Simulation summary

SnInCsBr$_{4}$ in I4mm / r²SCAN+rVV10 / volume 40.2 Å³ per atom
NbHfZrN$_{3}$ in P3m1, -0.75% biaxial strain parallel to (0001) / hybrid DFT (HSE06) / density of states within about 0.2 eV of the Fermi level 0.275 states/eV per atom / energy relative to the unstrained cell 2.219 meV/atom / mean in-plane stress, positive in tension -4.024 GPa
Al$_{3}$CuPt$_{4}$ in P2/m, fixed Ag$_{4}$CuAl$_{3}$ cell / DFT (r2SCAN) / calculated band gap 0.00 eV
NiYbC$_{2}$ in Amm2 / DFT (r2SCAN) / interband ε2 (3 eV) 11 / interband ε2 (5 eV) 5.0
Al$_{3}$PtCo$_{2}$Zr$_{3}$ in P$\bar{6}$2m / rVV10 (remark: doubtful: it includes the strain energy of another functional's geometry) / energy of formation -0.70 eV per atom
Cr$_{4}$GeS$_{8}$ in F$\bar{4}$3m / DFT (r2SCAN) / bulk modulus 63 GPa
sulvanite-type copper tantalum sulfide in P$\bar{4}$3m / DFT (r2SCAN) / powder d 5.66 pm/V / largest d with pump and harmonic polarised alike 7.73 pm/V / refractive index 2.411 / Miller ratio 0.051 pm/V [experimental value: Cu3TaS4 (P-43m): refractive index 2.19 (film, at 852 nm, optical interference fringes)]
ZnCd$_{3}$Se$_{4}$ in R3m / DFT (PBEsol) / volume 26.6 Å³ per atom
alpha-titanium nitride iodide, at a temperature of 300 K / r²SCAN+rVV10 / lattice thermal conductivity within one 100 nm grain (a) 8.7 W/(m K) / lattice thermal conductivity within one 100 nm grain (b) 10 W/(m K) / lattice thermal conductivity within one 100 nm grain (c) 0.54 W/(m K)
Cu2FeSnSe4 in I-42m / DFT (r2SCAN) / Curie Weiss temperature -136 K
GaZn$_{2}$SiAs$_{4}$ in I$\bar{4}$2m / DFT (r2SCAN) / electrons per atom (filled shells, Zn 3d) 10 / band centre from the Fermi level (filled shells, Zn 3d) -6.84 eV / electrons per atom (filled shells, Ga 4s) 1.1 / band centre from the Fermi level (filled shells, Ga 4s) -7.05 eV / electrons per atom (filled shells, Ga 4p) 1.9 / electrons per atom (filled shells, Si 3p) 2.4
Nb$_{3}$Ta$_{2}$Ti in C2/m / DFT (r2SCAN) / interband ε2 (0.5 eV) 175 / interband ε2 (0.75 eV) 54 / interband ε2 (1 eV) 28 / interband ε2 (1.25 eV) 18 / interband ε2 (1.5 eV) 14 / interband ε2 (2 eV) 11
magnesium pyrovanadate in C2/c, at a temperature of 300 K / DFT (r2SCAN) / lattice thermal conductivity within one 100 nm grain (a) 2.5 W/(m K) / lattice thermal conductivity within one 100 nm grain (b) 2.4 W/(m K) / lattice thermal conductivity within one 100 nm grain (c) 3.3 W/(m K)
C-type scandia, Sc-site Zr next to O-site F / hybrid DFT (HSE06) / transition level above valence band (-1/-2) 5.53 eV / transition level below conduction band (-1/-2) 0.16 eV
AlNa$_{2}$RbH$_{6}$ in R3 / DFT (r2SCAN) / energy above hull 63 meV/atom / cohesive energy 2.29 eV/atom / density 1.94 g/cm³
GaMnZr in Imma / DFT (r2SCAN) / nearest neighbours (Mn–Ga) 2.61 Å / nearest neighbours (Zr–Mn) 3.03 Å
Na4BiNp3S8 in R-3m / DFT (r2SCAN) / hole mass (in the ab plane) 1.2 m_e
bismuth oxytelluride in I4/mmm, Te vacancy defect, at the allowed chemical potentials that minimize its formation energy / r²SCAN with HSE06 band edges (remark: further charges may be stable) / formation energy with Fermi level in mid gap 0.23 eV
Gd$_{4}$Ca$_{3}$O$_{9}$ in R3 / DFT (r2SCAN) / nearest neighbours (Gd–O) 2.21 Å / nearest neighbours (Ca–O) 2.27 Å
LiCmTiO4 in P4/nmm / r²SCAN shifted to the HSE06 gap / refractive index at long wavelengths 2.10 / electronic permittivity 4.41 / refractive index at 589 nm 2.15 / birefringence at long wavelengths 0.024 / birefringence at 589 nm 0.017 / Abbe number 29
tantalum tetratelluride in P4/mcc, F at an interstitial site / r²SCAN+rVV10 / binding energy of one added F atom 2.76 eV / volume that one added F atom takes up 3.6 Å³ / change of the cell's net moment with one F atom added 0.00 μB
α-stannous oxide in P4/nmm, Sn-site Li, at the allowed chemical potentials that minimize its formation energy / r²SCAN+rVV10 with HSE06 band edges / formation energy with Fermi level in mid gap 0.45 eV
(01$\bar{1}$2)-oriented Nb$_{6}$SrK$_{2}$Cl$_{18}$ surface in R$\bar{3}$, top layer K, then 2 Cl, from the bulk band edges / hybrid DFT (HSE06) / surface electron affinity 3.40 eV
SnMgNa$_{2}$Se$_{4}$ in I$\bar{4}$, pressure: 1 GPa / BEEF-vdW / calculated smallest direct gap 1.700 eV